First-principles data

| Crystal | Space group | Case | Theory | Remark | Result | experiment |
|---|---|---|---|---|---|---|
| HP2-SiS2 | P21/c | Al on Si's site, site 4e at 0.37 0.13 0.0, in the growth that favours it most | r2SCAN with HSE06 band edges | further charges may be stable | energy of formation for net charge +3 with the electron chemical potential at the VBM 1.78 eV; energy of formation for net charge +1 with the electron chemical potential at the VBM 1.63 eV; energy of formation for net charge 0 with the electron chemical potential at the VBM 1.04 eV; energy of formation for net charge -1 with the electron chemical potential at the VBM 2.14 eV | - |
| Sn5Sb2 | R-3m | - | r2SCAN meta-GGA | - | root mean square Fermi velocity 12.94 10⁵ m/s; Drude plasma frequency for E ∥ a 9.77 eV; ħω_p,b 9.77 eV; plasma frequency ω_p along c 6.28 eV | - |
| Y5SbP4 | Immm | - | SevenNet-0 (machine-learned potential) | - | softest optical mode frequency at q = 0 (negative if unstable) 54.96 cm-1 | - |
| Ca3YPd8 | R3m | - | r2SCAN meta-GGA | - | closest Pd–Pd contact distance 2.69 Å; shortest Ca–Pd bond length 3.13 Å; shortest Y–Pd bond length 3.15 Å | - |
| ZnMn2O8 | P-3 | - | r2SCAN+rVV10 | - | shortest Mn–O bond length 1.56 Å; shortest Zn–O bond length 2.03 Å | - |
| Hf3ZrO8 | P-1 | CB electrons | HSE06 with spin–orbit coupling | - | maximum power factor per unit relaxation time (PF/τ) at 300 K 7.2 ×10¹⁰ W/(m K² s); maximum power factor per unit relaxation time (PF/τ) at 600 K 17 ×10¹⁰ W/(m K² s); maximum power factor per unit relaxation time (PF/τ) at 900 K 27 ×10¹⁰ W/(m K² s) | - |
| Ag3AsO4 | R3c | - | r2SCAN with spin–orbit coupling | The undoped crystal's own electrons and holes change the coefficient by 10 μV/K or more up to 10¹⁸ per cm³ at 300 K, up to 10²⁰ at 600 K and up to 10²⁰ at 900 K, and the second set's often at heavier doping and lower temperature too. Those values, of which some even have their sign reversed, hang on the gap, and on giving electrons and holes the same relaxation time. r2SCAN usually makes a gap too narrow. HSE06 gives these bands a gap of 1.40 eV | Seebeck coefficient S (undoped, DOS scattering, 300 K) -617 uV/K; Seebeck coefficient S (undoped, DOS scattering, 600 K) -310 uV/K; Seebeck coefficient S (undoped, DOS scattering, 900 K) -214 uV/K | - |
| NiBr2F8 | P-1 | - | r2SCAN+rVV10 | - | ΔE_f -1.2 eV atom⁻¹ | - |
| tantalum disilicide (TaSi2) | P3112 | point defect Sc_{Ta}, 1 out of 9 | r2SCAN meta-GGA | - | substitution energy 0.2 eV | - |
| elemental mercury (Hg) | R-3m | (10-14) face | r2SCAN meta-GGA | - | surface energy γ 0.3 J m-2 | - |
| SrAuSi3 | I4mm | - | r2SCAN meta-GGA | - | second-order elastic constant C11 137 GPa; second-order elastic constant C12 67.3 GPa; second-order elastic constant C13 61.8 GPa; second-order elastic constant C33 150 GPa; second-order elastic constant C44 60.7 GPa; second-order elastic constant C66 38.9 GPa | - |
| tetragonal CsPb2Br5 | I4/mcm | - | PBE0 | - | calculated energy band gap 4.6 eV | optical gap 3.26 eV (tetragonal, powder, UV-visible absorption spectroscopy) |
| C54 titanium digermanide | Fddd | (131) face | r2SCAN meta-GGA | - | surface energy γ 1.3 J m-2 | - |
| TaAgCo2 | P4/mmm | - | GGA-PBEsol | - | second-order elastic constant C44 91.66 GPa; free-carrier plasma energy in the c direction 2.458 eV; ρ_0λ averaged over transport directions 37.00 10⁻¹⁶ Ω m²; (ρλ)_ab 39.44 10⁻¹⁶ Ω m²; ρ_0 × λ (∥ c) 32.91 10⁻¹⁶ Ω m²; ν_H 0.327 | - |
| TiCoAl | P-62m | - | r2SCAN meta-GGA | - | net spin moment 0.1 μB per atom | - |
| monolayer MoS2 on ZrSiS | - | - | r2SCAN+rVV10 | - | energy per unit area to separate the interface into unrelaxed slabs 0.297 J m-2; out-of-plane spacing between the 2D layer and the electrode 3.295 Å; work function Φ of the contact 4.841 eV; vacuum level (VL) shift due to the added sheet 0.117 eV | - |
| LaRuSbO6 | P312 | (11-20) face, 10.5 Å thick film | GGA-PBEsol | - | surface electron affinity 4.9 eV | - |
| La6PtIn3 | Pnnm | - | r2SCAN meta-GGA | - | occupation n_5s per In atom 1.2; occupied In 5s band center relative to the Fermi level -5.18 eV; occupation n_5p per In atom 2.1; occupied In 5p band center relative to the Fermi level -1.15 eV | - |
| Sr4Ta2O9 | P63/m | point defect Ta_{Sr}, Wyckoff position 2b at (0, 0, 0) | r2SCAN with HSE06 band edges | From another starting structure this defect rearranged the whole cell, so a lower form exists, its energies are upper limits, and its levels may be wrong | zero-phonon line for hole capture in charge state +2 4.21 eV; d_FC (hole capture, initial charge state +2) 0.81 eV; mean phonon energy ħω for hole capture at q = +2 82 meV; Huang–Rhys factor S (lower bound, hole capture, q = +2) 9.9; luminescence peak if a centre of charge +2 captures a hole radiatively 3.40 eV | - |
| niobium(V) oxide (Nb2O5) | P21/m | calculated at 300 K | r2SCAN+rVV10 | - | a-axis κ_ph within one 100 nm crystallite 3.9 W m⁻¹ K⁻¹; lattice thermal conductivity along the b axis within a single 100 nm grain 8.8 W m⁻¹ K⁻¹; lattice thermal conductivity κ_L of an individual 100 nm crystallite along the c axis 1.6 W m⁻¹ K⁻¹ | - |
| GaSiPS | P3m1 | calculated at 600 K | r2SCAN+rVV10 | - | phonon frequency at 50% of cumulative κ_lat (grain size 100 nm) 96 cm-1; phonon frequency at 90% of cumulative κ_lat (grain size 100 nm) 183 cm-1 | - |
| Eu2Os2B2C | C2/m | - | r2SCAN meta-GGA | - | largest local moment 6.61 μ_B; volume magnetization μ_0M 0.00 T; magnitude of the spin polarisation P at the Fermi energy 0.00 %; energy of the lowest non-ferromagnetic order relative to the ferromagnetic state -7 meV per magnetic atom | - |
| TaTiVSi6 | Fmm2 | - | PBEsol+DMFT | - | highest long-lived on-site d-electron moment in the paramagnetic (PM) phase 0.179 μ_B; maximum equal-time d-shell moment 1.847 μ_B; quasiparticle mass enhancement 1.109 | - |
| CuZn2AlTe4 | I-42m | - | HSEsol | - | calculated E_g (direct) 2.21 eV; calculated E_g^SOC 1.96 eV; calculated density 5.55 g/cm³; energy above the convex hull of competing phases 0 meV per atom | - |